Simulation summary

compound  space group  system  functional  result  expt.
gamma-gallium(II) selenide  -  -  r²SCAN+rVV10  calculated band gap Eg 1.43 eV  band gap 2.0 eV
barium hafnium oxide (Ba3Hf2O7)  I4/mmm  Cl(O) defect, Wyckoff position 4e (0, 0, 0.31), at the chemical potential limit most favorable to the defect  r²SCAN with HSE06 band edges  formation energy (charge +1, Fermi level at VBM) -2.37 eV; formation energy (charge 0, Fermi level at VBM) 2.81 eV  -
AcP2O6Cl  C2/c  -  DFT-r2SCAN  formation energy from the elements -2.72 eV/atom  -
Sn3TeS8  R-3m  p-type conduction  HSE06 + spin-orbit coupling  Seebeck coefficient at 900 K and a carrier concentration of 1e+18 cm⁻³ 359 μV/K; Seebeck coefficient at 900 K and a carrier concentration of 1e+19 cm⁻³ 522 μV/K; Seebeck coefficient at 900 K and a carrier concentration of 1e+20 cm⁻³ 330 μV/K; Seebeck coefficient at 900 K and a carrier concentration of 1e+21 cm⁻³ 130 μV/K  -
scandium gallium phosphide (ScGa7P8)  F-43m  -  r²SCANh  calculated band gap Eg 2.20 eV  -
sodium calcium iridium hydride (NaCaIrH6)  F-43m  neutral V(Ir) defect, pure-element reservoirs, 72-atom supercell  DFT-PBEsol  formation energy E_f 8.04 eV  -
C6H15Cl3N3Sc  P21/m  -  r²SCAN+rVV10  electron effective mass m* 19.00 mₑ  -
silver iridium oxide (Ag3IrO4)  P4122  -  DFT-r2SCAN  size of the spin moment per iridium atom with spin-orbit interaction included 0.57 μ_B  -